r²SCAN run on CuAu3S2 (C2/m, #12) finished: D_calc = 8.53 g/cm³, cohesive energy Ec = 3.47 eV/atom
PBE0@PBE run on stishovite (silicon dioxide) (P4_2/mnm, #136) finished: calculated VBM–CBM gap = 8.26 eV [measured: optical gap = 8.75 eV (single crystal, 290 K, optical absorption threshold)]
PBEsol run on InAlPAs (P3m1, #156), +2.4% biaxial strain in the (0001) plane finished: lowest optical phonon frequency at Γ (imaginary shown as negative) = 60.03 cm^-1, direction-averaged lattice contribution to the thermal conductivity at 300 K = 28.61 W/(m·K), lattice contribution to the thermal conductivity normal to the c axis at 300 K = 30.81 W/(m·K), lattice thermal conductivity in the c direction at 300 K = 24.23 W/(m·K), direction-averaged lattice contribution to the thermal conductivity at 300 K with every element isotopically pure = 28.69 W/(m·K)
PBEsol run on rock-salt TiN (Fm-3m) finished: N(E) within ~0.4 eV of EF = 0.402 states/eV per atom, direction-averaged Drude plasma frequency = 7.912 eV, directionally averaged resistivity–mean free path product = 5.961 10⁻¹⁶ Ω m² [measured: plasma energy = 7 eV]
r²SCAN run on SrCu (Cmcm) finished: ρel-ph (T = 300 K, lowest-resistivity direction) = 9.62 uOhm cm, resistivity anisotropy ρ_max/ρ_min = 2.49, phonon contribution to the resistivity at 77 K (Ziman formula, r2SCAN meta-GGA) = 2.94 uOhm cm, temperature coefficient of the phonon-limited resistivity at 300 K in r2SCAN = 0.34 % per K, τ_Drude (300 K, r2SCAN) = 18.2 fs, plasma energy ħω_p (r2SCAN) = 4.35 eV
PBEsol run on RbTlO (P4/nmm, #129), P(O) defect, 1 in 8 finished: largest on-site spin moment = 0.193 μ_B
r²SCAN+U run on Na3Co2O5 (C2) finished: D_calc = 4.51 g/cm³, formation energy with respect to competing phases = 47 meV per atom
PBEsol, quasi-harmonic to first order run on USbS (P4/nmm) finished: direction-averaged linear CTE at 300 K from PBEsol = 11.8 ppm/K, mean linear CTE (300–1000 K, PBEsol) = 12.9 ppm/K, thermodynamic Gruneisen parameter γth from PBEsol at T = 300 K = 1.63, isochoric thermal pressure coefficient at 300 K calculated with the PBEsol functional = 3.05 MPa/K
HSE06 run on CsLiNb2O6 (P-3) finished: calculated Eg^dir = 5.49 eV
PBEsol run on LaFe2AsN (Cmcm, #63) finished: N(E) within ~0.2 eV of EF = 0.598 states/eV per atom
r²SCAN+rVV10 run on potassium iron disulfide (KFeS2) (C2/c, #15) finished: net magnetization = 0.00 μB per atom
PBE run on NaAgSn2Te3 (R3m, #160) finished: V/N = 32.5 Å^3/atom
r²SCAN run on NaLa2PS2 (P-3m1) finished: D_calc = 4.15 g/cm³, formation energy with respect to competing phases = 3 meV per atom, cohesive energy Ec = 5.06 eV/atom
r²SCAN run on Na4Zn3Ni9O16 (P2/m, #10) finished: D_calc = 5.91 g/cm³, formation energy with respect to competing phases = 41 meV per atom, cohesive energy Ec = 4.33 eV/atom, DOS at the Fermi level = 0.04 per eV per atom
PBEsol run on MgAl2GeN4 (I-4, #82) finished: calculated VBM–CBM gap = 2.98 eV
r²SCAN run on BaSrCd (I4mm, #107) finished: D_calc = 4.28 g/cm³, cohesive energy Ec = 1.88 eV/atom